Compound; Space group; Case; Theory; Remark; Result; measured
ordered Hg0.25Cd0.75Te; P-43m, No. 215; mercury antisite on the cadmium site, in the growth limit that most favours this defect; r2SCAN+rVV10 with HSE06 band edges; -; "defect formation energy at the valence band maximum (q = +2) 0.76 eV; defect formation energy at the valence band maximum (q = 0) 0.00 eV"; -
GaMg2Li; Fm-3m, No. 225; electrons; HSE06+SOC; -; "S at carrier concentration 1e+18 cm⁻³ and T = 600 K -5 μV/K; S at carrier concentration 1e+19 cm⁻³ and T = 600 K -5 μV/K; S at carrier concentration 1e+20 cm⁻³ and T = 600 K -6 μV/K; S at carrier concentration 1e+21 cm⁻³ and T = 600 K -12 μV/K"; -
LaNi4ZnGa2; R-3m; -; DFT (r2SCAN); -; "imaginary dielectric function ε2 (interband only) at 3 eV 8.3; imaginary dielectric function ε2 (interband only) at 5 eV 6.5"; -
thiourea (CH4N2S); Pnma, No. 62; under 4 GPa pressure; HSE06+D3; -; mean atomic volume 8.8 Å³/atom; CH4N2S (Pnma) at ambient pressure: volume = 11.27 Å³/atom (diffraction)
Mn2Ca3Si4O14; C2/c, No. 15; 600 K; r2SCAN+U; -; "phononic part of the thermal conductivity 1.5 W/m-K; isotopically pure lattice thermal conductivity 1.5 W/m-K; κph with boundary scattering for 100 nm grains 1.5 W/m-K; lattice thermal diffusivity 0.49 mm²/s; isochoric volumetric heat capacity 3.10 MJ/(m³ K); anharmonic phonon linewidth as a percentage of phonon frequency (weighted by heat capacity) 5.7"; -
LuAgC2O6; C2/c, No. 15; -; DFT (r2SCAN); -; mean atomic volume 11.9 Å³/atom; -
CaZr2H7; I4mm; -; DFT (r2SCAN); -; "per-atom electron population of the occupied Zr(4d) states 3.1; barycentre of the filled part of the Zr 4d band referenced to the Fermi energy -3.65 eV; per-atom electron population of the occupied H(1s) states 1.3; barycentre of the filled part of the H 1s band referenced to the Fermi energy -5.68 eV"; -
Na2LaBiTeS3; Pm; +1% uniaxial strain along [001]; DFT (LDA); -; computed Eg (direct) 1.879 eV; -
KTcF6; P312; -; DFT (r2SCAN); -; "hull distance 22 meV per atom; cohesive energy of the solid 4.13 eV atom⁻¹; ρ_calc 2.80 g/cm³"; -
AgHgSI; Pmma; -; r2SCAN+rVV10; -; "mean onsite force constant of the silver atoms 41 N/m; mean onsite force constant of the mercury atoms 114 N/m; mean onsite force constant of the sulfur atoms 143 N/m; mean onsite force constant of the iodine atoms 43 N/m"; -
Al19Ni5Gd3; Cmcm, No. 63; -; DFT (r2SCAN); -; "per-atom electron population of the occupied Gd(5d) states 2.6; barycentre of the filled part of the Gd 5d band referenced to the Fermi energy -2.53 eV; per-atom electron population of the occupied Gd(4f) states 7.0; barycentre of the filled part of the Gd 4f band referenced to the Fermi energy -5.09 eV; per-atom electron population of the occupied Ni(3d) states 8.9; barycentre of the filled part of the Ni 3d band referenced to the Fermi energy -2.78 eV"; -
ZnAl10O16; R3m; Li on Zn's site; hybrid DFT (HSE06); further charges may be stable; "charge-state transition level (0/+) referenced to the VBM 0.34 eV; charge-state transition level (0/+) under the CBM 6.06 eV; charge-state transition level (−/0) referenced to the VBM 0.70 eV; charge-state transition level (−/0) under the CBM 5.71 eV"; -
B1 neodymium monoselenide; -; -; r2SCAN+rVV10; -; nearest-neighbour bond length d(Nd–Se) 2.97 Å; -
Al2Cu15La2; R-3m, No. 166; -; DFT (r2SCAN); -; "electric field gradient (EFG) Vzz at lanthanum nuclei 4.81 ×10²¹ V/m²; electric field gradient asymmetry η at the lanthanum nucleus 0.00; magnitude of e²qQ/h at the La site 24.0 MHz; highest-frequency La NQR line 5.14 MHz; electric field gradient (EFG) Vzz at aluminum nuclei -0.93 ×10²¹ V/m²; electric field gradient asymmetry η at the aluminum nucleus 0.00"; -
InTl2LiCl6; Fm-3m, No. 225; -; hybrid DFT (HSE06); -; "computed minimum direct band gap 4.44 eV; computed band gap including spin-orbit coupling 4.36 eV; computed Eg^dir (with SOC) 4.42 eV"; -
GaAl3InCuS8; R3m, No. 160; -; DFT (r2SCAN); -; lowest zone-center optical phonon frequency (negative if imaginary) 98.87 1/cm; -
Al2Pd2Sc; C2/m, No. 12; -; DFT (r2SCAN); -; "CIELAB lightness 76; a* 0.00; b* value 6; chroma (C*ab) 6"; -
AlKSbH; R3m, No. 160; under biaxial strain of +2% in the (0001) plane, other dimensions fixed; DFT (r2SCAN); without LO-TO splitting; maximum zone-center phonon frequency (no LO-TO splitting) 1602 1/cm; -
AlBi3Ag3S8; R-3m, No. 166; -; DFT (r2SCAN); -; "imaginary dielectric function ε2 (interband only) at 3 eV 20; imaginary dielectric function ε2 (interband only) at 5 eV 5.6"; -
Rb2Te2; P-62m, No. 189; -; r2SCAN+rVV10 and r2SCAN; signs depend on the cell's orientation; e11 -0.02 C m⁻²; -
Hf3S2SeTe3; R3; -3% biaxial strain in the (0001) plane, other dimensions held; mBEEF; -; computed band gap 0.00 eV; -
AuRh7; Fm-3m; -1.2% uniaxial strain along [110]; r2SCAN+rVV10; -; computed band gap 0.00 eV; -
BN (boron nitride); F-43m, No. 216; uniaxial strain ∥ [001]: -1.2%; optB88-vdW; -; "strain energy 2.058 meV per atom; stress along the uniaxial loading direction (positive for tension) -8.710 GPa"; -
Ruddlesden-Popper Fe2Sr3O6; -; -; PBEsol+DMFT; not the ground state; "largest lasting magnetic moment of any d shell in the paramagnetic regime 4.626 Bohr magnetons; largest equal-time local magnetic moment of any d shell 4.661 Bohr magnetons"; -